bcc W by vdW-DF-cx => isotropic modulus of rigidity 157 GPa, effective isotropic Young modulus Y 406 GPa, isotropic Poisson's ratio 0.292, C11 549 GPa, C12 214 GPa, C13 214 GPa [observed: shear modulus 148 GPa (drawn), Young's modulus 411 GPa (bcc), Poisson's ratio 0.28 (bcc), C11 501 GPa (bcc), C12 200 GPa (single crystal, 298 K)]
ferroelectric NbLiO₃ by BLYP => isotropic modulus of rigidity 52.3 GPa, effective isotropic Young modulus Y 133 GPa, isotropic Poisson's ratio 0.272, C11 173 GPa, C12 55.8 GPa, C13 53.7 GPa [observed: shear modulus 68 GPa, Young's modulus 170 GPa, Poisson's ratio 0.258 (trigonal, single crystal, 293 K, Hill average of single-crystal constants, adiabatic, resonance), C11 203 GPa (trigonal, 298 K), C12 53 GPa (trigonal, single crystal, 298 K), C13 75 GPa (single crystal)]
Al₂MgO₄ spinel by LAK => isotropic modulus of rigidity 111 GPa, effective isotropic Young modulus Y 282 GPa, isotropic Poisson's ratio 0.268, C11 290 GPa, C12 159 GPa, C13 159 GPa [observed: shear modulus 107 GPa (cubic, polycrystal, 293 K), Young's modulus 237.9 GPa (spinel, ceramic, about 5% porosity), Poisson's ratio 0.268 (cubic, polycrystal, 293 K), C11 281.3 GPa (293 K, resonant sphere technique), C12 153.72 GPa (spinel, single crystal, 298 K)]
matlockite-type SrClF in P4/nmm, tetragonal by revPBE+D3 => isotropic modulus of rigidity 24.9 GPa, effective isotropic Young modulus Y 63.9 GPa, isotropic Poisson's ratio 0.281, C11 82.0 GPa, C12 26.1 GPa, C13 36.9 GPa [observed: C11 93.8 GPa (ultrasonic and Brillouin scattering), C12 29.6 GPa (ultrasonic and Brillouin scattering)]